Computed values

According to r2SCAN+U, LiAgCr2O4 (P-3m1) has a largest site-resolved magnetic moment of 2.41 μ_B, a saturation magnetisation μ_0M_s of 0.00 T and an E(lowest non-FM order) − E(FM) of -21 meV per magnetic atom.

According to r2SCAN+rVV10, for the best-conducting or the mean polarisation, 1T-platinum ditelluride has a lowest plasmon excitation energy (polarization-averaged or polarized along the best-conducting direction) of 19.28 eV.

According to DFT-r2SCAN, ThGe2 (thorium digermanide) (Cmmm, #65) has an elastic shear modulus of 55 GPa and an elastic modulus (E) of 137 GPa.

According to VASP (PBEsol), phosphorus-doped ZnTe containing 10 mol% CdTe, with a dopant concentration of 10^18 cm⁻³, after growth in 10^−1 bar of hydrogen at 650 °C and anion share 0 followed by annealing at 400 °C has a log10 hole carrier concentration (cm-3) of 17.87, an acceptor energy level of 0.0452 eV, a log10 of the compensating charge density in cm⁻³ of 12.37 and a supersaturation (μ − μ_sat) of -0.719 eV.

According to DFT-r2SCAN, NaLaCu2P2 (P-3m1, #164) has an intraband plasma energy at the r2SCAN level of 1.85 eV, an electrical resistivity of a square nanowire 8 nm wide at 300 K (r2SCAN) of 87.9 μΩ·cm, a ρph(77 K) from Ziman's formula with r2SCAN of 5.92 μΩ·cm, a phonon-limited TCR at 300 K of 0.374 % per K, a Drude mean free time of electrons at 300 K from the r2SCAN functional of 33.5 fs and a resistivity anisotropy ρ_max/ρ_min (r2SCAN) of 2.63.

According to DFT-PBEsol, C15 ZrW2 has an atomic volume of 18.2 Å^3/atom. As measured, it has a volume of 18.40 Å³/atom (diffraction).

According to HSE06, with the vacuum from r2SCAN, the (110) facet of sinoite (disilicon dinitride oxide) has a surface ionisation energy calculated with HSE06 of 7.74 eV and a surface EA (HSE06) of 1.16 eV.

According to an independent-particle absorption spectrum (r2SCAN+rVV10, shifted to HSE06's gap), Nb2S2IBr (Imm2, #44) has a photon energy at which the absorption coefficient reaches 1 μm⁻¹ of 0.92 eV, an independent-particle electronic dielectric constant of 9.19, a spread of the absorption onset energy E_onset between polarisations of 0.44 eV and a theoretical absorption onset offset E_onset − Eg of 0.00 eV.

At the r2SCAN with independent particles and vdW-DF3-opt2's gap level, PtSnS (R3, #146) shows an independent-particle electronic dielectric constant of 18.83 and a spread of the absorption onset energy E_onset between polarisations of 0.00 eV.

According to DFT-HSE06, Li3FeF6 (trilithium hexafluoroferrate) (R-3, #148) has a magnetic moment of 0.00 μB/atom.

According to DFT-PBE, PO2 (C2, #5) has a formation energy from the elements of -1.77 eV/atom.

According to DFT-PBE, CaAs2O6 (P-31m, #162) has an atomic volume of 11.9 Å^3/atom.